DFT results

| Crystal | Space group | Case | Method | Remark | Result |
|---|---|---|---|---|---|
| Rb2HgNpCl6 | R-3 | - | r²SCAN+rVV10 | - | CBM effective mass 15.00 m_0 |
| MgGeN2 (magnesium germanium nitride) | Cm | self-trapped hole (STH) | r2SCAN | - | energy gain of the trapped state over the delocalized state 0.17 eV; energy level above the valence band maximum 0.71 eV; energy cost of the lattice distortion 0.54 eV |
| CdZnO2 | I-42d | - | HSE06 | - | calculated Eg 1.45 eV |
| Nb6BiTe | Pm-3 | - | revTPSS | - | E_form -0.18 eV/atom |
| KAgCdSe2 | P2/c | - | r2SCAN | - | CBM effective mass 0.32 m_0 |
| RbK4Cl5 | C2/m | - | r²SCAN+rVV10 | - | energy separation between the two highest valence bands 0.00 eV |
| Sc7Te | Cmcm | - | r2SCAN | - | average volume of scandium atoms by Bader partitioning 22.2 Å3; average volume of tellurium atoms by Bader partitioning 36.2 Å3 |
| Mg3WN4 | Pmn2_1 | - | HSE06 | - | calculated Eg 4.83 eV |
| Hf4SSe6Te | P3m1 | neutral hafnium vacancy (V_Hf) (site 2 of 4), 36-atom cell, from the pure elements | MACE-MPA-0 (machine-learned potential) | doubtful: it includes the strain energy of another functional's geometry | defect formation enthalpy ΔHf 7.41 eV |
| SrMgPdZn2 | Imm2 | - | r2SCAN | - | ε1 at 633 nm -16; dielectric loss factor ε″ at 633 nm wavelength 10 |
| NaBa4Al2B8O18Br3 | P4_2nm | - | an estimate of Ce³⁺'s light (PBEsol ΔSCF and a learned potential's force constants) | - | predicted Stokes shift ΔS of the Ce³⁺ activator 0.21 eV; estimated PL linewidth of each Ce(III) doublet component at T = 300 K 183 meV |
| CaGeF6 | R-3 | - | r2SCAN | - | Pugh ratio (K/G) 0.67; speed of sound (longitudinal) 3.31 km/s; shear sound velocity 2.34 km/s; average elastic wave velocity vm 2.54 km/s; Debye temperature θD 311 K; minimum lattice thermal conductivity 0.75 W/m·K |
| BeSiAsP | I2_12_12_1 | - | HSE06 + SOC | - | thermopower S (undoped, T = 900 K) -15 μV K⁻¹ |
| BaEuI2Br2 | P2/c | - | r²SCAN+rVV10 | - | abs(CQ) for Eu 124 MHz; max. NQR freq. (Eu) 36.8 MHz; principal component of the electric field gradient at the iodine site 9.02 ×10²¹ V/m²; asymmetry parameter of the electric field gradient at I 0.95; abs(CQ) for I 150 MHz; max. NQR freq. (I) 40.0 MHz |
| Ba2GdNpO6 | Fm-3m | - | r²SCAN+U | - | site-projected magnetic moment of Gd 6.82 μ_B; site-projected magnetic moment of Np 1.83 μ_B; site-projected magnetic moment of O -0.04 μ_B |
| CrFe4Ir | F-43m | - | r2SCAN | - | magnetic polarization J 1.16 T; DOS spin polarization at EF -45 % |